- SrZrO3 (Cmcm), at 5 GPa: rigid-ion Morse (force field) cell volume per atom 14 Å^3/atom; vs observed: SrZrO3 (Pnma) at ambient pressure: volume 13.79 Å³/atom (diffraction)
- triclinic ZnVSiO5 (P-1): r2SCAN+U effective density of states in the valence band at room temperature 3e+20 per cm³, ΔE to next VB (same spin) 0.02 eV, magnitude of the VBM offset between spin channels 1.28 eV
- tetragonal CsAgCl3 (I4/mmm), n-type conduction: r2SCAN+SOC (remark: The undoped crystal's own electrons and holes change the coefficient by 10 μV/K or more up to 10²¹ per cm³ at 300 K, up to 10²¹ at 600 K and up to 10²¹ at 900 K, and the second set's often at heavier doping and lower temperature too. Those values hang on the overlap, and on giving electrons and holes the same relaxation time. r2SCAN can close a real gap. HSE06 gives these bands no gap) peak thermoelectric power factor per relaxation time at room temperature 1.7 ×10¹⁰ W/(m K² s), peak thermoelectric power factor per relaxation time at 600 K 3.0 ×10¹⁰ W/(m K² s), peak thermoelectric power factor per relaxation time at 900 K 2.8 ×10¹⁰ W/(m K² s)
- ErSi deposited on InP(110): r2SCAN energy per unit interface area -0.49 J/m2
- K2Te (Fm-3m), Te vacancy: r2SCAN+rVV10 with HSE06 band edges (remark: further charges may be stable) (+/2+) charge transition level above the VBM 0.89 eV, (+/2+) charge transition level below the CBM 2.11 eV, (0/+) charge transition level above the VBM 2.15 eV, (0/+) charge transition level below the CBM 0.84 eV
- monoclinic Mo2Mn4Ga3C3 (C2/c): r2SCAN ΔHf -0.1 eV per atom
- Mg2Hf2Pt3 (R-3m): r2SCAN free-carrier plasma frequency 2.83 eV, r.m.s. Fermi speed 4.23 ×10⁵ m/s, electrical resistivity times electron MFP 28.2 ×10⁻¹⁶ Ω m², minimum unscreened plasma frequency 2.34 eV, highest plasma frequency ωp in any direction 3.05 eV, best-axis ρλ 25.0 ×10⁻¹⁶ Ω m²
- rhombohedral Dy3YSe6 (R-3): r2SCAN bulk modulus K 60 GPa
- cubic Pd3In (Pm-3m), +2% [001] uniaxial strain, lateral dimensions fixed: LDA calculated band gap 0.0 eV
- stannite Cu2BeSnS4, (001) surface plane: r2SCAN+rVV10 γ_surf 0.7 J/m2
- Np2ZrS6 (C2/m): r2SCAN+rVV10 minimum Zr–S interatomic distance 2.55 angstrom, minimum Np–S interatomic distance 2.66 angstrom
- orthorhombic Zr2RuIrB4 (Pmn2_1): r2SCAN magnetic moment 0.0 Bohr magnetons per atom
- hexagonal scandium monoselenide (P6_3mc): SevenNet-0 (machine-learned potential) (remark: doubtful: it relaxed to a cell whose proportions differ from the given one's by over 8%) cell volume per atom 27 Å^3/atom; vs observed: ScSe (Fm-3m): volume 20.09 Å³/atom (diffraction)
- orthorhombic Ba2SnSe3F2 (Pnma): r2SCAN+rVV10 Ba a-axis RMS displacement at 298 K 0.095 angstrom, root mean square displacement (RMSD) of Ba along the crystallographic b axis at 298 K 0.105 angstrom, rms vibrational amplitude of barium in the c direction at 298 K 0.095 angstrom, Sn a-axis RMS displacement at 298 K 0.103 angstrom, root mean square displacement (RMSD) of Sn along the crystallographic b axis at 298 K 0.095 angstrom, rms vibrational amplitude of tin in the c direction at 298 K 0.110 angstrom
- Ca2MgPt4Zn3 (P-4m2): r2SCAN product of resistivity and electron mean free path along the least favourable axis 20.7 ×10⁻¹⁶ Ω m²
- rhombohedral SrPb3S4 (R-3m): PBEsol lowest optical-branch frequency at the BZ center (negative for an imaginary mode) 37.56 cm^-1
- tetragonal ordered Mg0.25Hg0.25Zn0.5Se (I-42m): r2SCAN+rVV10 bulk modulus K 59 GPa
- monoclinic CaMn3P2 (C2/m): r2SCAN largest sphere-integrated spin magnetisation 3.58 μ_B
- L12 YPd3 (Pm-3m): BEEF-vdW, with its ensemble's spread ΔHf -0.9 eV per atom; vs observed: formation enthalpy -316 kJ/mol (direct synthesis calorimetry)
- triclinic SrZn(OH)4·H2O (P-1), n-type conduction: r2SCAN+SOC Seebeck coefficient at 900 K and a carrier concentration of 1e+18 cm⁻³ -539 μV/K, Seebeck coefficient at 900 K and a carrier concentration of 1e+19 cm⁻³ -342 μV/K, Seebeck coefficient at 900 K and a carrier concentration of 1e+20 cm⁻³ -159 μV/K
- orthorhombic AgZnPS4 (Pna2_1), substitutional fluorine impurity at the sulfur site, Wyck. 4a, frac. coords. 0.17 0.95 0.85, most defect-favoring growth limit: r2SCAN with HSE06 band edges defect formation enthalpy with the Fermi energy at midgap 1.45 eV
- tetragonal Mg9GaSn2 (P4/mmm): r2SCAN real part of the dielectric function at 633 nm -24, imaginary part of the dielectric function at 633 nm 42
- monoclinic Cs2Cu3TiF12 (P2_1/c): r2SCAN elastic stiffness constant C44 18.0 GPa, elastic stiffness constant C55 20.0 GPa, elastic stiffness constant C66 20.2 GPa, elastic stiffness constant C15 -3.1 GPa, elastic stiffness constant C25 -7.4 GPa, elastic stiffness constant C35 -9.1 GPa
- orthorhombic HfRhAl (Pnma): r2SCAN N(EF) with SOC 0.36 per eV per atom, cohesion energy calculated with SO coupling 5.82 eV per atom
- orthorhombic Ca2Cu3 (Immm): r2SCAN reflectance at 450 nm 49 %, reflectance at 550 nm 57 %, reflectance at 633 nm 66 %, reflectance at 650 nm 67 %
- tetragonal Hg2GeSe4 (I-4), n-type conduction: r2SCAN+SOC (remark: The undoped crystal's own electrons and holes change the coefficient by 10 μV/K or more up to 10¹⁸ per cm³ at 900 K, and the second set's often at heavier doping and lower temperature too. Those values hang on the gap, and on giving electrons and holes the same relaxation time. r2SCAN usually makes a gap too narrow. HSE06 gives these bands a gap of 1.14 eV) maximum PF/τ at 900 K with a Seebeck coefficient of at least 100 μV/K in magnitude 6.0 ×10¹⁰ W/(m K² s)
- tetragonal Ti2CoNiIr2Al2 (P-4m2): r2SCAN elastic stiffness constant C11 353 GPa, elastic stiffness constant C12 97.1 GPa, elastic stiffness constant C13 178 GPa, elastic stiffness constant C33 272 GPa, elastic stiffness constant C44 128 GPa, elastic stiffness constant C66 47.3 GPa
- rhombohedral LaTi2FeO6 (R3), neutral iron-on-lanthanum antisite defect, 40-site supercell: BEEF-vdW density of states within about 0.4 eV of the Fermi energy 0.467 states/eV per atom, DOS spin polarization near EF -80.85 %, total magnetization of the cell 17 μ_B, maximum local spin moment 3.545 μ_B
- triclinic Li2MgSiTe2Se2 (P1): r2SCAN+rVV10 calculated density 3.72 g cm⁻³, decomposition energy (negative if stable) 29 meV per atom, cohesive energy per atom 3.45 eV per atom
- rhombohedral Fr2ZrTe3O12 (R-3m): r2SCAN cell volume per atom 16 Å^3/atom
- trigonal Ba3Sc2TaO9 (P-3m1): r2SCAN Curie point Tc 140 K, TMF 235 K, Weiss constant θ 235 K, spin-wave bandwidth 650 meV
- orthorhombic calcium dioxide (Cmcm): r2SCAN mean Bader effective charge QB of Ca 1.60 e, mean Bader effective charge QB of O -0.80 e